Reported measurements

- C10H8NO4 (P-1, 46 atoms per cell, 295 K, diffraction): volume of the conventional unit cell (measured) 465.7 Å³, or 10.12 Å³ per atom
- PtIn2 (fluorite, Fm-3m, Z = 4): volume of the conventional unit cell (measured) 256.4 Å³, or 21.37 Å³ per atom